Simulation summary

[DFT (PBEsol)] monoclinic ordered Si₀.₅Sn₀.₂₅Ge₀.₂₅ (space group #12) (remark: doubtful: a label or description may not fit the structure that was computed): volume = 26.3 Å³/atom
[HISS+SOC] monoclinic AuAg₃CsRbAs₂ (space group #8): volume = 34.9 Å³/atom
[DFT (r2SCAN)] trigonal ZnBiAgF₆ (space group #163): volume = 15.3 Å³/atom
[DFT (r2SCAN)] TiS (space group P-6m2): volume = 14.8 Å³/atom; vs expt.: TiS (R-3m): volume = 14.86 Å³/atom (diffraction)